compound, space group, method, result, measured
Nb2PtSe6, C2/m, HSE, maximum absolute local magnetic moment on Nb (atomic-sphere integration) 0.56 μB, -
perovskite KCuF3, I4/mcm, HSE, maximum absolute local magnetic moment on Cu (atomic-sphere integration) 0.81 μB, "ordered moment = 0.49 μB (for Cu, neutron diffraction)"
Rb3CoF6, C2/m, HSE, maximum absolute local magnetic moment on Co (atomic-sphere integration) 3.22 μB; maximum absolute local magnetic moment on F (atomic-sphere integration) 0.10 μB, -
K2CdMnCl6, Fm-3m, HSE, maximum absolute local magnetic moment on Mn (atomic-sphere integration) 4.45 μB, -